Calculated properties

Measurements on SnPtMn (F-43m) find an ordered moment of 3.52 μB (cubic half-Heusler, for Mn, 2 K, powder neutron diffraction). When C1b SnPtMn is calculated with RPBE, the spin magnetic moment of Mn is 3.88 Bohr magnetons.